- Cs3SbSe3 (P213, Z = 4, diffraction): unit-cell volume (measured) 1188 Å³
- Fe3S4 (R-3m, 21 atoms per cell, hexagonal axes, composition uncertain): unit-cell volume (measured) 359.8 Å³
- K7Nb(SO4)6 (R-3, hexagonal axes, 114 atoms per cell): unit-cell volume (measured) 1829 Å³
- CoFe2Si (F-43m, Z = 4, polycrystal, 295 K, powder X-ray diffraction): unit-cell volume (measured) 179.4 Å³